Computed values

* rock-salt SrS in Fm-3m, No. 225, uniaxial strain ε = +2.4% along [111]: PBEsol direction-averaged hole mass mh (harmonic mean) 0.512 m_e, energy relative to the unstrained structure 3.178 meV/atom, uniaxial stress (tension positive) 1.675 GPa
* PbTiO3 in P4mm, No. 99, P = 12 GPa: HSEsol calculated minimum direct band gap 2.672 eV
* NaInPo2 in I-42d, No. 122: r²SCAN+rVV10 crystallographic density Dx 5.77 g cm⁻³, atomisation energy per atom 2.67 eV/atom
* V2RhCoGe2 in Pmn2_1, No. 31: PBEsol calculated energy gap 0.00 eV
* MgMoO4 in Cmcm, No. 63: HSE06 calculated energy gap 5.43 eV; vs experimental value: MgMoO4 (C2/m): band gap 4.97 eV (single crystal, optical absorption edge)
* KBP2O7 in P-1, No. 2: HSE06 calculated energy gap 7.94 eV
* InTe2 in P-3m1: r2SCAN ΔEf -0.23 eV/atom
* SiGe in Pmma, No. 51, -1% (001) biaxial strain: PBE volume per atom 21.8 Å³/atom
* NaSrPdH3 in Imm2, No. 44: r2SCAN volume per atom 14.7 Å³/atom
* Li3Mg2CuTl in R3m, No. 160: r2SCAN ΔEf -0.12 eV/atom
* Ti4CN3 in Pm-3m, No. 221: r2SCAN electronic density of states near the Fermi level (within about 0.4 eV) 0.349 states/eV per atom
* NbSiC2 in P6_3mc, No. 186: PBEsol bulk modulus K 200 GPa